Simulation summary

Within DFT (PBE), Mn₂Al (space group #191) is found to have a highest magnetic moment on any atom of 2.27 μ_B, a saturation magnetization of 0.00 T, an absolute spin polarisation at the Fermi level of 0.0 % and a ferromagnetic stabilization energy relative to the lowest competing magnetic order of -131 meV per magnetic atom.
Within r2SCANh, NiTa₃S₆ (space group #8) is found to have a highest magnetic moment on any atom of 1.46 μ_B, a saturation magnetization of 0.12 T and a ferromagnetic stabilization energy relative to the lowest competing magnetic order of -1 meV per magnetic atom.
Within r2SCAN+U, Ca₃Fe₇O₁₃ (space group #8) is found to have a highest magnetic moment on any atom of 3.69 μ_B, a saturation magnetization of 0.00 T and a ferromagnetic stabilization energy relative to the lowest competing magnetic order of -245 meV per magnetic atom.
Within r2SCAN+U+rVV10, iron trifluoride (space group #227) is found to have a highest magnetic moment on any atom of 4.09 μ_B, a saturation magnetization of 0.00 T and a ferromagnetic stabilization energy relative to the lowest competing magnetic order of -85 meV per magnetic atom. Measurements on it find an ordered moment of 3.32 μB (pyrochlore, for Fe, neutron diffraction). Measurements on FeF3 (R-3c) find a saturation magnetisation of 0.004 T (300 K, weak net moment of antiferromagnet).
Li₃Ni₂SbO₆ (space group #12) was studied in r2SCAN+U, where its highest magnetic moment on any atom equals 1.69 μ_B, its saturation magnetization equals 0.00 T and its ferromagnetic stabilization energy relative to the lowest competing magnetic order equals -2 meV per magnetic atom. Measurements on it find an ordered moment of 1.62 μB (for Ni, at a low temperature, by neutron diffraction, on a powder).
Within r2SCAN meta-GGA, NiRu₂Be₃ (space group #194) is found to have a highest magnetic moment on any atom of 0.20 μ_B, a saturation magnetization of 0.08 T, an absolute spin polarisation at the Fermi level of 5 % and a ferromagnetic stabilization energy relative to the lowest competing magnetic order of 1 meV per magnetic atom.
CeZrSb (space group #139) was studied in r2SCAN meta-GGA, where its highest magnetic moment on any atom equals 1.22 μ_B, its saturation magnetization equals 0.00 T, its absolute spin polarisation at the Fermi level equals 0.0 % and its ferromagnetic stabilization energy relative to the lowest competing magnetic order equals -10 meV per magnetic atom.
Within r2SCAN meta-GGA, SrEuSe2 (space group I41/amd) is found to have a highest magnetic moment on any atom of 6.86 μ_B, a saturation magnetization of 0.68 T, an absolute spin polarisation at the Fermi level of 100 % and a ferromagnetic stabilization energy relative to the lowest competing magnetic order of 4 meV per magnetic atom.
Li₁₃Co₆RuO₂₀ (space group #1) was studied in r2SCAN+U, where its highest magnetic moment on any atom equals 1.39 μ_B and its ferromagnetic stabilization energy relative to the lowest competing magnetic order equals -5 meV per magnetic atom.
Within r2SCAN+U, Rb7Ni2F11 (space group I4/mmm) is found to have a highest magnetic moment on any atom of 1.74 μ_B, a saturation magnetization of 0.00 T and a ferromagnetic stabilization energy relative to the lowest competing magnetic order of -46 meV per magnetic atom.
Within r2SCAN+U, NiRhOF₇ (space group #12) (remark: the magnetic order is undecided) is found to have a highest magnetic moment on any atom of 1.76 μ_B and an absolute spin polarisation at the Fermi level of 16 %.
NiVSiO₅ (space group #9) was studied in r2SCAN+U, where its highest magnetic moment on any atom equals 1.70 μ_B, its saturation magnetization equals 0.40 T and its ferromagnetic stabilization energy relative to the lowest competing magnetic order equals 3 meV per magnetic atom.
Within r2SCAN+rVV10, FeTiO2 (space group R-3m) is found to have a highest magnetic moment on any atom of 3.25 μ_B, a saturation magnetization of 1.38 T, an absolute spin polarisation at the Fermi level of 16 % and a ferromagnetic stabilization energy relative to the lowest competing magnetic order of 37 meV per magnetic atom.
NaMnSb (space group #63) was studied in r2SCAN+rVV10, where its highest magnetic moment on any atom equals 4.13 μ_B, its saturation magnetization equals 0.00 T and its ferromagnetic stabilization energy relative to the lowest competing magnetic order equals -325 meV per magnetic atom. Measurements on NaMnSb (P4/nmm) find an ordered moment of 4.08 μB (powder, for Mn, 24 K, neutron diffraction).
Within r2SCAN+U, Ba₂FeO₃ (space group #14) is found to have a highest magnetic moment on any atom of 3.18 μ_B, a saturation magnetization of 0.00 T and a ferromagnetic stabilization energy relative to the lowest competing magnetic order of -5 meV per magnetic atom.
Yb₂O₂(CN₂) (space group #164) was studied in r2SCAN meta-GGA (remark: the magnetic order is undecided), where its highest magnetic moment on any atom equals 0.93 μ_B, its saturation magnetization equals 0.25 T and its ferromagnetic stabilization energy relative to the lowest competing magnetic order equals 0.0 meV per magnetic atom.